DFT results

Q: What does r²SCAN give for CaAcPH2 in Cmcm?
A: The average volume per atom is 18.9 Å³/atom.

Task: estimate the r²SCAN result for Pu2Pt2Ge in P4/mbm (remark: not the ground state).
Answer: average volume per atom 21.7 Å³/atom

Q: What does GGA-PBEsol give for Zr2CoSi2 in C2/m ([001] axis strained uniaxially by +0.75%)?
A: The average volume per atom is 15.7 Å³/atom.

Q: What does r2SCAN+rVV10 give for NaGdSe2 in R-3m?
A: The average volume per atom is 25.6 Å³/atom.

Task: estimate the DFT-LDA result for hcp Cu.
Answer: average volume per atom 10.9 Å³/atom
In the lab, Cu (Fm-3m) shows a volume of 11.81 Å³/atom (diffraction).

Q: What does rev-vdW-DF2 give for W2MoS2Se2Te2 in P3m1?
A: The average volume per atom is 21.8 Å³/atom.

Q: What does r2SCAN+rVV10 give for In24MoAs7Te24 in Cm?
A: The average volume per atom is 33.0 Å³/atom.

Q: What does r²SCAN give for Na3PtO4 in P2/c?
A: The average volume per atom is 11.6 Å³/atom.

Q: What does r²SCAN give for CdTiSi2O7 in C2?
A: The average volume per atom is 11.4 Å³/atom.

Task: estimate the r²SCAN result for In3Al2P4Bi in R3m.
Answer: average volume per atom 25.8 Å³/atom

Q: What does r²SCAN give for Ba2FeScAsO3 in P4/nmm?
A: The average volume per atom is 18.1 Å³/atom.

Q: What does r²SCAN give for In2TiF6 in C2/m (remark: doubtful: it relaxed to a cell whose proportions differ from the given one's by over 8%)?
A: The average volume per atom is 18.0 Å³/atom.

Q: What does GGA-PBEsol give for Ag2GaScS4 in I-4?
A: The average volume per atom is 22.1 Å³/atom.

Q: What does r²SCAN give for beta-MoB in Cmcm?
A: The average volume per atom is 10.3 Å³/atom.
Experimentally, MoB (I41/amd) has a volume of 10.23 Å³/atom (diffraction).

Q: What does r2SCAN+rVV10 give for ordered In0.25Al0.75Sb in P-43m?
A: The average volume per atom is 30.4 Å³/atom.

Q: What does r²SCAN give for Ti3RuO8 in Immm?
A: The average volume per atom is 10.5 Å³/atom.

Task: estimate the r²SCAN result for Rb2In4IClBr4 in Cmmm.
Answer: average volume per atom 38.9 Å³/atom

Task: estimate the r²SCAN result for Ba2In5Sn3 in Ibam.
Answer: average volume per atom 31.4 Å³/atom

Task: estimate the N12 result for UPTe in P4/nmm.
Answer: average volume per atom 22.2 Å³/atom
Experimentally, UPTe (I4/mmm) has a volume of 23.85 Å³/atom (diffraction).

Task: estimate the r²SCAN result for a substitutionally disordered alloy of B0.967Ga0.033P in P6_3mc.
Answer: average volume per atom 11.9 Å³/atom

Q: What does r²SCAN give for BaSrCu2O4 in Amm2?
A: The average volume per atom is 15.4 Å³/atom.

Task: estimate the r²SCAN result for Sr2LaFeO6 in Fm-3m (remark: not the ground state).
Answer: average volume per atom 14.1 Å³/atom

Task: estimate the r2SCAN+D3(BJ) result for Ac2H2ClFI2 in R3m (periodic 1/1 multilayer).
Answer: average volume per atom 25.7 Å³/atom

Task: estimate the r2SCAN+rVV10 result for PdNi4Cu4In3 in P3m1.
Answer: average volume per atom 13.4 Å³/atom

Q: What does GFN1-xTB (tight binding) give for SnGe5 in Imm2?
A: The average volume per atom is 25.4 Å³/atom.

Q: What does r²SCAN give for U4Os7Si6 in I4/mmm?
A: The average volume per atom is 16.9 Å³/atom.

Q: What does HSE give for Mg3Mn3Se4Te2 in P3m1 (+3% biaxial strain in the (0001) plane) (remark: not the ground state)?
A: The average volume per atom is 29.5 Å³/atom.

Q: What does r²SCAN give for PdPt12Zn3 in P4/mmm?
A: The average volume per atom is 14.9 Å³/atom.

Task: estimate the r²SCAN result for Cr3Pt in Pm-3n.
Answer: average volume per atom 13.9 Å³/atom
Measurements on it find a volume of 13.08 Å³/atom (diffraction).

Task: estimate the r²SCAN result for tetragonal tungsten bronze Sr3Nb5O15.
Answer: average volume per atom 13.3 Å³/atom

Task: estimate the r²SCAN result for Pr6Fe13Ag in I4/mcm.
Answer: average volume per atom 19.2 Å³/atom

Task: estimate the r²SCAN result for Mg2Rh3Sn2 in R3m.
Answer: average volume per atom 17.4 Å³/atom